First-principles data

trigonal Hf₃SSeTe₄ (P3m1, trigonal) (biaxial ε∥ = -0.8%, (0001) plane) was studied in rev-vdW-DF2, where its volume per atom equals 27 Å³/atom.
Within r2SCAN, orthorhombic AgPbCdO₄ (Imma, orthorhombic) is found to have a volume per atom of 15 Å³/atom.
monoclinic Ba₈N₂S (C2/m, monoclinic) was studied in r2SCAN+rVV10, where its volume per atom equals 52 Å³/atom.
tetragonal MgO (P4₂/mnm, tetragonal) (-0.5% [110] uniaxial strain) was studied in r2SCAN, where its volume per atom equals 12 Å³/atom. Measurements on unstrained MgO (Fm-3m) find a volume of 9.34 Å³/atom (300 K, diffraction).